perovskite BaS3Zr [Pnma]; r2SCAN+rVV10; shear modulus 36.5 GPa; Young's modulus 94.8 GPa; Poisson ratio 0.30; density 4.34 g/cm³; hydrostatic bulk modulus 78.4 GPa; universal anisotropy index 0.31 [measured: Young's modulus 84.2 GPa (single crystal, nanoindentation)]
Mo3Nb2Ti [Cmmm]; r²SCAN; shear modulus 44.5 GPa; Young's modulus 125 GPa; Poisson ratio 0.40; density 8.82 g/cm³; hydrostatic bulk modulus 207 GPa; universal anisotropy index 1.4
Cu2LaSn [Pmmn]; r²SCAN; shear modulus 32.2 GPa; Young's modulus 84.9 GPa; Poisson ratio 0.32; density 7.60 g/cm³; hydrostatic bulk modulus 76.6 GPa; universal anisotropy index 0.42
Na2O [Fm-3m]; r²SCAN; shear modulus 34.7 GPa; Young's modulus 85.4 GPa; Poisson ratio 0.23; density 2.48 g/cm³; hydrostatic bulk modulus 52.6 GPa; universal anisotropy index 0.25 [measured: density 2.395 g/cm³, bulk modulus 55.6 GPa (synchrotron powder X-ray diffraction in a diamond anvil cell)]
PSe2TeY4 [P2/m]; r2SCAN+rVV10; shear modulus 47.3 GPa; Young's modulus 118 GPa; Poisson ratio 0.25; density 5.62 g/cm³; hydrostatic bulk modulus 79.5 GPa; universal anisotropy index 1.1
Zr2Te3 [P21/m]; r2SCAN+rVV10; shear modulus 30.2 GPa; Young's modulus 74.9 GPa; Poisson ratio 0.24; density 6.56 g/cm³; hydrostatic bulk modulus 47.8 GPa; universal anisotropy index 0.50
AgPd5Se8 [F-43m]; r²SCAN; shear modulus 16.3 GPa; Young's modulus 46.0 GPa; Poisson ratio 0.41; density 7.00 g/cm³; hydrostatic bulk modulus 86.3 GPa; universal anisotropy index 0.66
Ba2CaO3 [Fddd]; r²SCAN; shear modulus 43 GPa; Young's modulus 109 GPa
Ba3Nb16O23 [Cmmm]; r²SCAN; shear modulus 108 GPa; Young's modulus 273 GPa
Co3S5Se [P2_1]; r²SCAN; shear modulus 61 GPa; Young's modulus 155 GPa
AcBaS2 [R-3m]; r²SCAN; shear modulus 33 GPa; Young's modulus 83 GPa
H8MnN4Na2 [P2_1/c]; r²SCAN; shear modulus 12.0 GPa; Young's modulus 30.0 GPa; Poisson ratio 0.25; density 1.96 g/cm³; hydrostatic bulk modulus 19.8 GPa; universal anisotropy index 0.19 [measured: density 1.89 g/cm³ (single crystal, X-ray density, X-ray diffraction)]
Ga6YZr2 [P6/mmm]; r²SCAN; shear modulus 71.3 GPa; Young's modulus 174 GPa; Poisson ratio 0.22; density 6.85 g/cm³; hydrostatic bulk modulus 101 GPa; universal anisotropy index 0.21
MnO4Sb [Pbcn]; r2SCAN+U; shear modulus 72.0 GPa; Young's modulus 189 GPa; Poisson ratio 0.31; density 5.98 g/cm³; hydrostatic bulk modulus 167 GPa; universal anisotropy index 0.53
La2PbSi2 [Cmmm]; r2SCAN+rVV10; shear modulus 21 GPa; Young's modulus 58 GPa
AgIn3La2 [P3m1]; r²SCAN; shear modulus 35.4 GPa; Young's modulus 88.2 GPa; Poisson ratio 0.25; density 7.25 g/cm³; hydrostatic bulk modulus 56.4 GPa; universal anisotropy index 0.37